Calculated properties

With r2SCAN+rVV10 with HSE06 band edges, we obtain for Fm-3m YSb(100) on Fddd Ag2SeO4(001) (remark: this method failed a lab check: a barrier's change between two metals on one substrate) an n-type barrier height of 0.194 eV and a p-type barrier height of 1.84 eV.
With the study of a defect in HSE06 (in r2SCAN+rVV10's lattice), we obtain for the point defect H_i in S2 Sb1 [#12] an E_C − E_D (HSE06) of 1.04 eV, a HSE06 acceptor ionisation energy of the defect, measured from the top of the valence band of 0.69 eV, an ionisation energy of the defect's deepest level with respect to the nearer band edge (HSE06) of 0.69 eV and an E_f(H_i⁺, E_F = E_VBM) from HSE06 referenced to H2(g) of 0.36 eV.
With r2SCAN, we obtain for Hf4AuSiC2 [P-6m2] a mean ε2 over 800–2500 nm (interband only, no Drude term) of 39.
In experiments on CO2 (alpha-CO2 (cubic), Pa-3), the highest zone-centre phonon is 2344 cm⁻¹ (film, 65 K, infrared transmission spectroscopy). With HSE06+D3, we obtain for CO2-III [#64] (at 4 GPa) (remark: without LO-TO splitting) a top zone-centre optical mode of 2472 1/cm.
With r2SCAN, we obtain for AgCuF6 [R-3] (at 300 K) a frequency at 50% cumulative lattice thermal conductivity of 60 1/cm and a frequency at 90% cumulative lattice thermal conductivity of 164 1/cm.
With r2SCAN, we obtain for FeRh2Ir5 [I4/mmm] a cell volume per atom of 13.9 Å³/atom.
With r2SCAN+rVV10, we obtain for Hg5Se4S [R3m] a relative change in cell parameter a (%) for a relative volume change of 1% of 0.34 and a Δc/c (%) per 1% ΔV/V of 0.32.
With PBE0, we obtain for Ge on Al's site next to Y on Al's site in wurtzite AlN [P63mc] (remark: the host may rearrange around Ge_Al–Y_Al(-1)) a transition level (−/+) above E_v of 4.98 eV.
With r2SCAN+rVV10, we obtain for C19H13BrO3S [#2] a C–H nearest-neighbor distance of 1.08 Å, a C–O nearest-neighbor distance of 1.36 Å, a first-neighbor distance r(C–C) of 1.37 Å, an O–S nearest-neighbor distance of 1.44 Å and a C–Br nearest-neighbor distance of 1.91 Å.
Calculations on the point defect H_i in As1 F6 Li1 [#148] (in the growth that favours it most) with r2SCAN with HSE06 band edges yield a formation energy at the VBM for charge state +1 of -3.58 eV, a formation energy at the VBM for charge state 0 of 2.01 eV and a formation energy at the VBM for charge state -1 of 8.04 eV.
Calculations on yttrium scandium magnesium nitride (Y2ScMgN) [#123] with r2SCAN yield a mean Y Bader volume of 20.1 Å³, a mean Sc Bader volume of 17.4 Å³, a mean Mg Bader volume of 33.5 Å³ and a mean N Bader volume of 16.7 Å³.
With HSE06, we obtain for calcium bismuth phosphide (Ca3BiP) [#10] a computed smallest valence-to-conduction band separation at the same k-point of 0.11 eV and a bandgap calculated with spin–orbit coupling (SOC) of 0.00 eV.
Calculations on BaGaON [Cmce] with r2SCAN yield a net spin moment of 0.00 μB/atom.
With r2SCAN, we obtain for niobium nickel antimonide (NbNi12Sb3) [#123] a Nb-4d N(E_F) per eV per Nb atom of 0.54, a Ni-3d N(E_F) per eV per Ni atom of 0.62, a Sb-5s N(E_F) per eV per Sb atom of 0.024 and a Sb-5p N(E_F) per eV per Sb atom of 0.49.
With r2SCAN, we obtain for Ag2 Mg1 S4 Si1 [#121] (remark: signs depend on the cell's orientation) a piezoelectric coefficient d14 of -12.3 pC/N and a piezoelectric coefficient d36 of -14.0 pC/N.
Calculations on Mn2Ni3As [R-3m] with r2SCAN yield a width of the hyperbolic region of 0.00 eV and a mean ε2 over 800–2500 nm (interband only, no Drude term) of 30.
With TASK, we obtain for LiYbTe2 [Fd-3m] a harmonic average of the effective mass of holes over crystal directions of 0.416 m_e.
With r2SCAN+U shifted to the HSE06 gap, we obtain for potassium barium manganese oxide (KBaMnO4) [#62] a direct absorption edge (α = 1 μm⁻¹) of 3.59 eV, a computed E_onset − E_g of 0.09 eV, a direct absorption edge (α = 10 μm⁻¹) of 3.81 eV, an optical absorption coefficient for vertical transitions at a wavelength of 589 nm of 0.00 per μm and an ideal solar cell efficiency η (thickness L = 0.5 μm, direct absorption) of 0.9 %.
With r2SCAN+rVV10, we obtain for a (001)-oriented surface of magnesium palladium oxide (MgPdO3) [#12] a γ_surf of 1.18 J m-2.
Calculations on RhCuAuIn intermetallic [#47] with r2SCAN yield a bulk modulus B_0 of 162 GPa.
With r2SCAN, we obtain for Y3NiPd2 intermetallic [#123] an imaginary part of the interband dielectric function at 3 eV of 6.3 and an imaginary part of the interband dielectric function at 5 eV of 9.6.
With r2SCAN, we obtain for zirconium silicide (Zr2Si) [#140] (+1.5% uniaxial strain along [001], other dimensions held) an average nearest-neighbor distance ⟨d_NN⟩ of 2.787 Å, a shortest Si–X distance (X in the first shell) of 2.686 Å and a maximum first-shell Si–neighbour separation r_max of 2.837 Å.
With PBEsol on HSE06 bands + SOC, we obtain for magnesium telluride (MgTe) [#166] (-0.5% biaxial strain in the (0001) plane) an isotropically averaged electron mobility μ_e at 300 K of 109.5 cm²/(V s), a mean μ_e in the strained plane at 300 K of 127.2 cm²/(V s), an electron mobility perpendicular to the strained plane at 300 K of 74.09 cm²/(V s), a μ_h (300 K, directional average) of 73.61 cm²/(V s), an average hole drift mobility in the plane of strain at 300 K of 39.85 cm²/(V s) and a component of the hole mobility tensor normal to the strained plane at 300 K of 141.1 cm²/(V s).
Calculations on a (01-12)-oriented surface of F6 Rb1 Sb1 [#148] (F-terminated, with F beneath, from the bulk band edges) with r2SCAN yield a surface IP of 10.19 eV.